Calculated properties

1. V2PtGa in P4/mmm, tetragonal: DFT-r2SCAN E_hull 18 meV per atom, cohesive energy of the solid 4.99 eV atom⁻¹, DOS at the Fermi level 0.75 per eV per atom, unenhanced Sommerfeld coefficient γ 7.04 mJ/(mol K²), mass per unit volume 10.64 g/cm³, formation energy per atom including spin-orbit coupling -0.519 eV atom⁻¹
2. Mg4CuSe5 in Immm, orthorhombic: PBEsol+DMFT electronic specific heat coefficient 7.45 mJ/(mol K²)
3. VPdGa2 in P4/mmm: DFT-r2SCAN E_hull 72 meV per atom, cohesive energy of the solid 4.02 eV atom⁻¹, DOS at the Fermi level 0.35 per eV per atom, unenhanced Sommerfeld coefficient γ 3.32 mJ/(mol K²), mass per unit volume 8.57 g/cm³
4. Sr2CuO3 in Immm, +3% biaxial strain in the (100) plane: PBEsol+DMFT electronic specific heat coefficient 2.682 mJ/(mol K²)
5. Ba4IrO6 in R-3c, rhombohedral: DFT-r2SCAN C_v(50 K) 67 J/(mol K), C_v(100 K) 133 J/(mol K), C_v(200 K) 208 J/(mol K), C_v(298 K) 239 J/(mol K), C_v(600 K) 264 J/(mol K), C_v(1000 K) 271 J/(mol K)
6. BaPt2Ge2 in C2/c: DFT-r2SCAN E_hull 0.0 meV per atom, cohesive energy of the solid 5.08 eV atom⁻¹, DOS at the Fermi level 0.33 per eV per atom, unenhanced Sommerfeld coefficient γ 3.90 mJ/(mol K²), mass per unit volume 9.60 g/cm³, formation energy per atom including spin-orbit coupling -0.830 eV atom⁻¹
7. Pu3Zn22 in I41/amd, tetragonal: DFT-r2SCAN E_hull 0.0 meV per atom, cohesive energy of the solid 1.92 eV atom⁻¹, DOS at the Fermi level 0.45 per eV per atom, unenhanced Sommerfeld coefficient γ 26.8 mJ/(mol K²), mass per unit volume 9.01 g/cm³; vs expt.: density = 8.71 g/cm³ (X-ray density, X-ray diffraction)
8. RuPdPt14 in P4/mmm, tetragonal: DFT-r2SCAN E_hull 4 meV per atom, cohesive energy of the solid 5.63 eV atom⁻¹, DOS at the Fermi level 1.55 per eV per atom, unenhanced Sommerfeld coefficient γ 58.6 mJ/(mol K²), mass per unit volume 20.08 g/cm³, formation energy per atom including spin-orbit coupling -0.008 eV atom⁻¹
9. LaAgO3 in Pbcm, orthorhombic: DFT-r2SCAN vib. entropy (50 K) 9.0 J/(mol K), vib. entropy (100 K) 32.5 J/(mol K), vib. entropy (200 K) 78.5 J/(mol K), vib. entropy (298 K) 115.5 J/(mol K), vib. entropy (600 K) 193.5 J/(mol K), vib. entropy (1000 K) 255.0 J/(mol K)
10. BaCeO3 in Pnma: r2SCAN, quasi-harmonic to first order, at constant pressure, with the electrons' part, if any r2SCAN isobaric heat capacity at 300 K 112.0 J/(mol K); vs expt.: heat capacity = 114.8 J/(mol K) (polycrystal, 298.15 K, adiabatic calorimetry)
11. CaHf2Zn9 in R-3m, rhombohedral: DFT-r2SCAN E_hull 7 meV per atom, cohesive energy of the solid 2.61 eV atom⁻¹, DOS at the Fermi level 0.43 per eV per atom, unenhanced Sommerfeld coefficient γ 12.2 mJ/(mol K²), mass per unit volume 8.30 g/cm³, formation energy per atom including spin-orbit coupling -0.268 eV atom⁻¹
12. TiZnAl in P63/mmc, hexagonal: PBEsol+DMFT electronic specific heat coefficient 4.065 mJ/(mol K²)
13. Cs3Cu2F7 in I4/mmm, tetragonal: DFT-r2SCAN E_hull 53 meV per atom, cohesive energy of the solid 3.74 eV atom⁻¹, DOS at the Fermi level 0.14 per eV per atom, unenhanced Sommerfeld coefficient γ 4.0 mJ/(mol K²), mass per unit volume 5.30 g/cm³
14. NaHgBeInTe4 in I-4, tetragonal: a learned potential, harmonic, on a structure that the potential relaxed and DFT didn't edge ratio ν_high/ν_low of the lowest-lying vibrational band gap predicted by an ML potential (1 for a gapless spectrum) 1.14, MLIP zero-point energy E_ZPE 27.5 meV per atom, harmonic lattice entropy at 298 K from ML force field phonons 337.6 J/(mol K)
15. PdAlCrO6 in P42nm, tetragonal: DFT-r2SCAN C_v(50 K) 7.2 J/(mol K), C_v(100 K) 39.6 J/(mol K), C_v(200 K) 109.8 J/(mol K), C_v(298 K) 153.9 J/(mol K), C_v(600 K) 202.5 J/(mol K), C_v(1000 K) 216.0 J/(mol K)
16. Hf5Rh4Zn in P4/mmm: DFT-r2SCAN E_hull 52 meV per atom, cohesive energy of the solid 6.26 eV atom⁻¹, DOS at the Fermi level 0.67 per eV per atom, unenhanced Sommerfeld coefficient γ 15.9 mJ/(mol K²), mass per unit volume 13.15 g/cm³, formation energy per atom including spin-orbit coupling -0.760 eV atom⁻¹